Q: What does DFT (r2SCAN) give for Pd$_{4}$CuAl (Cmmm)?
A: The worst-axis resistivity scaling figure of merit ρ$_{0}$ × λ is 13.8 ×10⁻¹⁶ Ω m².

Task: estimate the HSE06+SOC result for AlAs/AlP on GaAs(001).
Answer: barrier height for electrons going from AlAs to AlP -0.427 eV, barrier height for holes going from AlAs to AlP 0.342 eV, calculated band gap of AlAs 1.971 eV and calculated band gap of AlP 1.886 eV

Q: What does DFT (r2SCAN) give for Cu$_{2}$MnGe (I4/mmm)?
A: The shear modulus is 38 GPa and the Young modulus is 102 GPa.

Task: estimate the DFT-PBEsol result for In$_{5}$N$_{2}$P$_{2}$Sb (R3m) (at a pressure of 2 GPa).
Answer: mean atomic volume 22.0 Å³ per atom

Q: What does DFT (r2SCAN) give for CsBiF$_{4}$ (Cmcm)?
A: The magnitude of e²qQ/h at the Bi site is 234 MHz and the frequency of the uppermost Bi NQR line is 38.2 MHz.

Q: What does HSE06+SOC give for mobile holes (h⁺) in ZnMoN$_{2}$ (P6$_{3}$mc)?
A: The peak relaxation-time-normalized power factor at 300 K is 2.9 ×10¹⁰ W/(m K² s).

Task: estimate the r2SCAN+SOC result for conduction electrons in TeOF$_{2}$ (P2$_{1}$).
Answer: thermopower S with 1e+18 carriers/cm³ at 900 K -743 μV K⁻¹, thermopower S with 1e+19 carriers/cm³ at 900 K -545 μV K⁻¹, thermopower S with 1e+20 carriers/cm³ at 900 K -348 μV K⁻¹ and thermopower S with 1e+21 carriers/cm³ at 900 K -161 μV K⁻¹

Q: What does r2SCAN+rVV10 give for an In2Se3-oct/HfSeS van der Waals heterostructure?
A: The interlayer binding energy per unit area is 13.27 meV Å⁻², the d$_{int}$ is 3.376 Å and the interface dipole Δ is 0.006 eV.

Q: What does DFT (r2SCAN) give for K$_{2}$Ni$_{12}$As$_{7}$ (P$\bar{6}$)?
A: The unscreened Drude ħω_p is 2.50 eV, the minimum principal-axis bare plasma energy ħω_p,min is 1.58 eV, the energy of the lowest plasmon mode is 16.67 eV, the plasmonic quality factor −ε$_{1}$/ε$_{2}$ at 633 nm is 0.35, the solar absorptance at zero transmittance is 41 % and the light transmittance τ$_{v}$ of a 10 nm layer is 32 %.

Measurements on ZnTe (P63mc) find a band gap of 2.3 eV (nanostructure, micro-photoluminescence of single nanowires at room temperature).
Q: What does DFT-PBEsol give for wurtzite ZnTe (strained +1.8% in shear between [1$\bar{1}$00] and [11$\bar{2}$0])?
A: The calculated minimum vertical band gap is 1.239 eV.

Task: estimate the r2SCAN+rVV10 result for LaPS$_{4}$ (I4$_{1}$/acd).
Answer: shear modulus 18.7 GPa, Young modulus 48.5 GPa, Poisson's ratio σ 0.30, mass density 3.35 g/cm3, K 39.1 GPa and elastic anisotropy (universal index) 0.16

Q: What does DFT (r2SCAN) give for TaCoZn (Cmcm)?
A: The interband part of Im ε(ω) at a photon energy of 3 eV is 20 and the interband part of Im ε(ω) at a photon energy of 5 eV is 11.